At the PBEsol+DMFT level, TaV2Si6 (space group C222, no. 21) (pressure: 7.5 GPa) shows an electronic heat capacity coefficient γ of 14.085 mJ/(mol K²).
At the DFT (r2SCAN) level, Zr3Cu (space group Cmcm, no. 63) shows an energy above hull of 44 meV/atom, a cohesive energy of 5.29 eV/atom, a states at Fermi level of 1.11 per eV per atom, an unenhanced Sommerfeld coefficient of 10.52 mJ/(mol K²) and a density of 6.85 g/cm³.
At the DFT (r2SCAN) level, Hf2Zn3Ga (space group Fmmm, no. 69) shows an energy above hull of 0.0 meV/atom, a cohesive energy of 3.71 eV/atom, a states at Fermi level of 0.37 per eV per atom, an unenhanced Sommerfeld coefficient of 5.28 mJ/(mol K²), a density of 10.43 g/cm³ and a formation energy with spin-orbit coupling of -0.375 eV/atom.
At the DFT (r2SCAN) level, Ir2CoSi (space group Cmcm, no. 63) shows an energy above hull of 106 meV/atom, a cohesive energy of 6.23 eV/atom, a states at Fermi level of 0.52 per eV per atom, an unenhanced Sommerfeld coefficient of 4.96 mJ/(mol K²), a density of 15.07 g/cm³ and a formation energy with spin-orbit coupling of -0.299 eV/atom.
According to DFT (r2SCAN), Pd2Pt6Al (space group P4_2/mnm, no. 136) has an energy above hull of 2 meV/atom, a cohesive energy of 5.45 eV/atom, a states at Fermi level of 0.99 per eV per atom, an unenhanced Sommerfeld coefficient of 20.97 mJ/(mol K²), a density of 17.45 g/cm³ and a formation energy with spin-orbit coupling of -0.338 eV/atom.
At the DFT (r2SCAN) level, cupromolybdite (Cu3Mo2O9) shows an isochoric heat capacity (50 K) of 59 J/(mol K), an isochoric heat capacity (100 K) of 133 J/(mol K), an isochoric heat capacity (200 K) of 220 J/(mol K), an isochoric heat capacity (298 K) of 265 J/(mol K), an isochoric heat capacity (600 K) of 319 J/(mol K) and an isochoric heat capacity (1000 K) of 337 J/(mol K).
According to PBEsol+DMFT, Ni3GaTe2 (space group P6_3/mmc, no. 194) has an electronic heat capacity coefficient γ of 10.866 mJ/(mol K²).
According to DFT (r2SCAN), VMn2Fe (space group F-43m, no. 216) has an energy above hull of 121 meV/atom, a cohesive energy of 3.95 eV/atom, a states at Fermi level of 0.97 per eV per atom, an unenhanced Sommerfeld coefficient of 9.12 mJ/(mol K²) and a density of 6.55 g/cm³.
According to DFT (r2SCAN), Cr5Ge3C (space group P6_3/mcm, no. 193) has an energy above hull of 61 meV/atom, a cohesive energy of 4.04 eV/atom, a states at Fermi level of 0.60 per eV per atom, an unenhanced Sommerfeld coefficient of 12.60 mJ/(mol K²) and a density of 6.94 g/cm³.
At the DFT (PBEsol) level, CaInSe2 (space group P4/mmm, no. 123) shows an entropy at 298.15 K of 168.08 J/(mol K).
According to DFT (r2SCAN), MoCoNi14 (space group Amm2) has an energy above hull of 74 meV/atom, a cohesive energy of 4.66 eV/atom, a states at Fermi level of 1.08 per eV per atom, an unenhanced Sommerfeld coefficient of 40.8 mJ/(mol K²) and a density of 9.35 g/cm³.
At the DFT (r2SCAN) level, ordered CuSiAs0.5P1.5 (space group C2, no. 5) shows an isochoric heat capacity (50 K) of 18.8 J/(mol K), an isochoric heat capacity (100 K) of 44.0 J/(mol K), an isochoric heat capacity (200 K) of 74.0 J/(mol K), an isochoric heat capacity (298 K) of 86.4 J/(mol K), an isochoric heat capacity (600 K) of 96.0 J/(mol K) and an isochoric heat capacity (1000 K) of 98.4 J/(mol K).
At the PBEsol+DMFT level, Co6Pd (space group R-3m) shows an electronic heat capacity coefficient γ of 105.07 mJ/(mol K²).
At the DFT (r2SCAN) level, Pt2CuSn (space group Pmmn, no. 59) shows an energy above hull of 55 meV/atom, a cohesive energy of 4.98 eV/atom, a states at Fermi level of 0.29 per eV per atom, an unenhanced Sommerfeld coefficient of 2.72 mJ/(mol K²), a density of 15.25 g/cm³ and a formation energy with spin-orbit coupling of -0.310 eV/atom.
At the DFT (r2SCAN) level, HfFe4Ir (space group F-43m, no. 216) shows an energy above hull of 95 meV/atom, a cohesive energy of 5.61 eV/atom, a states at Fermi level of 0.68 per eV per atom, an unenhanced Sommerfeld coefficient of 9.66 mJ/(mol K²), a density of 12.2 g/cm³ and a formation energy with spin-orbit coupling of -0.262 eV/atom.
At the r2SCAN, harmonic, at constant volume level, Sn5W8O22 (space group P6_3/m, no. 176) (element: Sn) shows a harmonic heat capacity at 298 K by r2SCAN of 668 J/(mol K).
At the DFT (r2SCAN) level, La2Cu6P5 (space group I4/mmm) shows an energy above hull of 10 meV/atom, a cohesive energy of 4.37 eV/atom, a states at Fermi level of 0.36 per eV per atom, an unenhanced Sommerfeld coefficient of 10.9 mJ/(mol K²) and a density of 6.39 g/cm³.
At the r2SCAN+rVV10 level, BiAs2S4 (space group P1) shows an isochoric heat capacity (50 K) of 58.8 J/(mol K), an isochoric heat capacity (100 K) of 106.4 J/(mol K), an isochoric heat capacity (200 K) of 147.7 J/(mol K), an isochoric heat capacity (298 K) of 161.0 J/(mol K), an isochoric heat capacity (600 K) of 170.8 J/(mol K) and an isochoric heat capacity (1000 K) of 173.6 J/(mol K).
At the DFT (r2SCAN) level, Mg3Zr2In3 (space group Pmmm, no. 47) shows an energy above hull of 0.0 meV/atom, a cohesive energy of 3.30 eV/atom, a states at Fermi level of 0.34 per eV per atom, an unenhanced Sommerfeld coefficient of 6.48 mJ/(mol K²) and a density of 5.82 g/cm³.
According to DFT (r2SCAN), InAlBAs3 (space group Pmn2_1, no. 31) has a lowest optical phonon at the zone centre (negative if imaginary) of 51.49 cm⁻¹, a mean linear thermal expansion coefficient at 300 K of 5.501 10⁻⁶/K, a mean Grüneisen parameter at 300 K of 0.754, a heat capacity at constant pressure at 300 K of 130.20 J/(mol K) and an entropy at 298.15 K of 167.10 J/(mol K).
At the DFT (r2SCAN) level, Ce5AcN6 (space group C2/m, no. 12) shows an energy above hull of 23 meV/atom, a cohesive energy of 5.95 eV/atom, a states at Fermi level of 0.90 per eV per atom, an unenhanced Sommerfeld coefficient of 25.4 mJ/(mol K²), a density of 8.18 g/cm³ and a formation energy with spin-orbit coupling of -1.612 eV/atom.
According to DFT (r2SCAN), Pd5Ag2Sb (space group I4/mmm) has an energy above hull of 5 meV/atom, a cohesive energy of 3.85 eV/atom, a states at Fermi level of 0.42 per eV per atom, an unenhanced Sommerfeld coefficient of 8.00 mJ/(mol K²), a density of 11.21 g/cm³ and a formation energy with spin-orbit coupling of -0.245 eV/atom.
At the DFT (r2SCAN) level, Fe73B18Ni9 amorphous alloy (remark: a learned potential made the glass) shows a vibrational entropy at 300 K of 3.03 k_B per atom and a zero-point energy of 47.7 meV/atom.
In experiments on BaPtSb (P-6m2), the Sommerfeld coefficient is 6.87 mJ/(mol K²) (by heat capacity, on single crystals). According to r2SCAN+rVV10, BaPtSb (space group I41md) has an energy above hull of 0.0 meV/atom, a cohesive energy of 4.79 eV/atom, a states at Fermi level of 0.49 per eV per atom, an unenhanced Sommerfeld coefficient of 3.48 mJ/(mol K²), a density of 8.77 g/cm³ and a formation energy with spin-orbit coupling of -1.043 eV/atom.